DFT results

Ni₃Rb₈O₈ (C2/m, monoclinic)
functional: r2SCAN+U
V/N: 23.1 Å3/atom

SnVTiS₆ (R3, rhombohedral)
functional: r2SCAN+rVV10
V/N: 20.3 Å3/atom

C₂H₂N₂S (Pnma, orthorhombic)
functional: r2SCAN+D3(BJ)
V/N: 14.0 Å3/atom

PaYO₄ (R-3m, rhombohedral)
functional: r2SCAN
V/N: 13.2 Å3/atom

Ag₂SiP₂ (I-42d, tetragonal)
functional: r2SCAN
V/N: 18.8 Å3/atom

Ba3PdIn (C2/m)
functional: r2SCAN
V/N: 41.2 Å3/atom

AgI₃ (R-3m, rhombohedral), 4.5 GPa
functional: r2SCAN
V/N: 33.8 Å3/atom

Al₄PtGe (P4/mmm, tetragonal)
functional: r2SCAN
V/N: 17.8 Å3/atom

NpCu₃Rb₂F₁₂ (C2, monoclinic)
functional: r2SCAN+rVV10
V/N: 15.5 Å3/atom

WMnSr₂O₆ (C2/m, monoclinic)
functional: r2SCAN+U
V/N: 13.0 Å3/atom
measured: WMnSr2O6 (P21/c): volume 12.92 Å³/atom (diffraction)

AgLuS₂ (I4₁md, tetragonal)
functional: BLYP+D3
remark: doubtful
V/N: 20.9 Å3/atom

MnRbCs₂Cl₆ (I4/mmm, tetragonal)
functional: r2SCAN+U+rVV10
V/N: 31.9 Å3/atom

Zn₂FeY₃ (P4/mmm, tetragonal)
functional: r2SCAN
V/N: 22.2 Å3/atom

AgPtO₂ (P2/m, monoclinic)
functional: r2SCAN
V/N: 13.6 Å3/atom

BiInS2 (R3m)
functional: PBEsol
V/N: 25.8 Å3/atom

AlPtV₆ (Pm-3, cubic)
functional: AM05
V/N: 13.4 Å3/atom

ZnNaP (P6₃/mmc, hexagonal)
functional: r2SCAN
V/N: 19.9 Å3/atom

CrKCs₂Cl₆ (Fm-3m, cubic)
functional: r2SCAN+U+rVV10
V/N: 29.5 Å3/atom

InAgSSe (Cc, monoclinic)
functional: LDA
V/N: 25.1 Å3/atom

RhIrBaP₂ (I-4m2, tetragonal)
functional: LDA
V/N: 19.0 Å3/atom

SnGaAg₂Sr (Imm2, orthorhombic)
functional: r2SCAN
V/N: 23.5 Å3/atom

IrBaO₅ (P-1, triclinic)
functional: r2SCAN+rVV10
V/N: 13.5 Å3/atom

YPtCuSi2 (P4/nmm)
functional: r2SCAN
V/N: 16.6 Å3/atom

W₂TaTi (F-43m, cubic)
functional: HSE06
V/N: 16.3 Å3/atom

titanium ditelluride (P6₃mc, hexagonal), +3% (0001) biaxial strain
functional: LDA
V/N: 26.2 Å3/atom
measured: unstrained TiTe2 (P-3m1): volume 26.76 Å³/atom (diffraction)

cobalt distannide (I4/mcm, tetragonal)
functional: r2SCAN
V/N: 18.1 Å3/atom
measured: volume 18.42 Å³/atom (diffraction)

Ti4In2ON (P-3m1)
functional: r2SCAN
V/N: 14.3 Å3/atom

yttrium oxyfluoride (Fddd, orthorhombic)
functional: r2SCAN
V/N: 14.4 Å3/atom
measured: YOF (R-3m): volume 13.10 Å³/atom (diffraction)

barium monosilicide (Cmcm, orthorhombic)
functional: r2SCAN
V/N: 31.6 Å3/atom
measured: volume 30.97 Å³/atom (diffraction)

Tb₅Sb₃ (P6₃/mcm, hexagonal)
functional: r2SCAN+rVV10
V/N: 27.3 Å3/atom

Al₃Ga₁₂YP₁₆ (I-43m, cubic)
functional: r2SCANh
V/N: 20.9 Å3/atom

GdTiₓCr₁₋ₓO₃ (x = 0.5) (Pnma, orthorhombic), configurationally random alloy
functional: r2SCAN+U
V/N: 11.6 Å3/atom